{"formula": "cubic antiperovskite Sr3NSb", "case": "+2.4% equibiaxial strain in (111)", "xc": "PBEsol", "polycrystalline P-wave velocity [km/s]": 4.457, "v_t (polycrystal) [km/s]": 2.839, "θ_D from elastic constants [K]": 306.0}
{"formula": "RuPtAgAl", "sg": "F-43m, cubic", "xc": "PET-OMAD-S (machine-learned potential)", "polycrystalline P-wave velocity [km/s]": 4.695, "v_t (polycrystal) [km/s]": 2.091, "θ_D from elastic constants [K]": 287.7}
{"formula": "MgCd3Te4", "sg": "P-43m, cubic", "xc": "PBEsol", "polycrystalline P-wave velocity [km/s]": 3.288, "v_t (polycrystal) [km/s]": 1.573, "θ_D from elastic constants [K]": 162.6}
{"formula": "CaCl2", "sg": "Fm-3m, cubic", "xc": "PET-OMAD-S (machine-learned potential)", "polycrystalline P-wave velocity [km/s]": 4.950, "v_t (polycrystal) [km/s]": 2.408, "θ_D from elastic constants [K]": 278.4}
{"formula": "RuWMo2", "sg": "Fm-3m", "xc": "PET-OMAD-S (machine-learned potential)", "polycrystalline P-wave velocity [km/s]": 5.420, "v_t (polycrystal) [km/s]": 2.475, "θ_D from elastic constants [K]": 336.4}
{"formula": "Al3InN4", "sg": "Cm, monoclinic", "xc": "PBEsol", "polycrystalline P-wave velocity [km/s]": 8.271, "v_t (polycrystal) [km/s]": 4.587, "θ_D from elastic constants [K]": 671.3}
{"formula": "sphalerite ZnSe", "case": "-1% equibiaxial strain in (001)", "xc": "PBEsol", "polycrystalline P-wave velocity [km/s]": 4.435, "v_t (polycrystal) [km/s]": 2.300, "θ_D from elastic constants [K]": 273.1, "expt.": "unstrained ZnSe (F-43m): longitudinal speed of sound = 4.58 km/s, transverse speed of sound = 2.46 km/s, Debye temperature = 289 K (calorimetric, low-temperature heat capacity)"}
{"formula": "fluorite-type AuGa2", "xc": "MACE-MPA-0 (machine-learned potential)", "polycrystalline P-wave velocity [km/s]": 3.022, "v_t (polycrystal) [km/s]": 1.212, "θ_D from elastic constants [K]": 150.8, "expt.": "Debye temperature = 192 K (CaF2 type, calorimetric, from 1.4-4.2 K heat capacity, low-temperature calorimetry)"}
{"formula": "BeCdSSe", "sg": "P3m1, trigonal", "case": "-1.5% equibiaxial strain in (0001)", "xc": "PBEsol", "polycrystalline P-wave velocity [km/s]": 4.643, "v_t (polycrystal) [km/s]": 2.371, "θ_D from elastic constants [K]": 291.0}
{"formula": "Al5PSb3As", "sg": "Cm", "xc": "PET-OMat-S (machine-learned potential)", "polycrystalline P-wave velocity [km/s]": 5.182, "v_t (polycrystal) [km/s]": 2.962, "θ_D from elastic constants [K]": 327.9}
{"formula": "Ga3BAs4", "sg": "P-43m, cubic", "xc": "PBEsol", "polycrystalline P-wave velocity [km/s]": 5.320, "v_t (polycrystal) [km/s]": 3.132, "θ_D from elastic constants [K]": 379.7}
{"formula": "CoOs3Al4", "sg": "Im-3m", "xc": "PBEsol", "polycrystalline P-wave velocity [km/s]": 5.787, "v_t (polycrystal) [km/s]": 3.158, "θ_D from elastic constants [K]": 445.5}
{"formula": "cubic BP", "case": "-1.2% uniaxial deformation along [111]", "xc": "PBEsol", "polycrystalline P-wave velocity [km/s]": 11.43, "v_t (polycrystal) [km/s]": 7.385, "θ_D from elastic constants [K]": 1071, "expt.": "unstrained BP (F-43m): Debye temperature = 985 K"}
{"formula": "δ-NbN", "xc": "PBEsol", "polycrystalline P-wave velocity [km/s]": 7.830, "v_t (polycrystal) [km/s]": 4.022, "θ_D from elastic constants [K]": 612.6, "expt.": "Debye temperature = 363 K (calorimetric, heat capacity); NbN (hexagonal epsilon-NbN, P63/mmc): longitudinal speed of sound = 8.77 km/s (ceramic, 300 K, ultrasonic interferometry), transverse speed of sound = 4.91 km/s (ceramic, 300 K, ultrasonic interferometry)"}
{"formula": "rock-salt RbF", "xc": "PET-OMAD-S (machine-learned potential)", "polycrystalline P-wave velocity [km/s]": 3.512, "v_t (polycrystal) [km/s]": 1.949, "θ_D from elastic constants [K]": 230.3, "expt.": "longitudinal speed of sound = 3.416 km/s (rock salt, 295 K, Hill average of single-crystal constants, ultrasonic pulse), transverse speed of sound = 1.82 km/s (rock salt, polycrystal), Debye temperature = 228 K"}
{"formula": "γ-VH2", "sg": "Fm-3m, cubic", "xc": "PET-OMAD-S (machine-learned potential)", "polycrystalline P-wave velocity [km/s]": 6.779, "v_t (polycrystal) [km/s]": 2.971, "θ_D from elastic constants [K]": 549.3}
{"formula": "TaNbMo2", "sg": "Fm-3m, cubic", "xc": "PET-MAD-S 1.6 (machine-learned potential)", "polycrystalline P-wave velocity [km/s]": 4.738, "v_t (polycrystal) [km/s]": 2.527, "θ_D from elastic constants [K]": 328.1}
{"formula": "CsCl-type IrGa", "sg": "Pm-3m", "xc": "PBEsol", "polycrystalline P-wave velocity [km/s]": 4.439, "v_t (polycrystal) [km/s]": 1.763, "θ_D from elastic constants [K]": 248.0}
{"formula": "BaHg", "sg": "Pm-3m, cubic", "xc": "PET-OMAD-S (machine-learned potential)", "polycrystalline P-wave velocity [km/s]": 2.357, "v_t (polycrystal) [km/s]": 1.312, "θ_D from elastic constants [K]": 133.8}
{"formula": "pyrite-type FeTe2", "sg": "Pa-3, cubic", "xc": "PET-OMAD-S (machine-learned potential)", "polycrystalline P-wave velocity [km/s]": 4.967, "v_t (polycrystal) [km/s]": 3.005, "θ_D from elastic constants [K]": 364.8}
{"formula": "rock-salt LaS", "xc": "PET-OMAD-S (machine-learned potential)", "polycrystalline P-wave velocity [km/s]": 4.948, "v_t (polycrystal) [km/s]": 2.260, "θ_D from elastic constants [K]": 260.4, "expt.": "Debye temperature = 276 K (NaCl type, calorimetric, from specific heat at helium temperatures)"}
{"formula": "cubic Li2S", "xc": "LDA", "polycrystalline P-wave velocity [km/s]": 7.317, "v_t (polycrystal) [km/s]": 4.535, "θ_D from elastic constants [K]": 612.0}
{"formula": "face-centered cubic Pb", "xc": "PBEsol", "polycrystalline P-wave velocity [km/s]": 2.346, "v_t (polycrystal) [km/s]": 1.030, "θ_D from elastic constants [K]": 111.3, "expt.": "longitudinal speed of sound = 2.13 km/s, transverse speed of sound = 700 m/s (293 K), Debye temperature = 88 K (approximate value)"}
{"formula": "zinc-blende ZnS", "sg": "F-43m", "xc": "PBEsol", "polycrystalline P-wave velocity [km/s]": 5.460, "v_t (polycrystal) [km/s]": 2.862, "θ_D from elastic constants [K]": 356.1, "expt.": "longitudinal speed of sound = 5.51 km/s (β), transverse speed of sound = 2.78 km/s (from the shear modulus and density), Debye temperature = 300 K (zincblende, 300 K)"}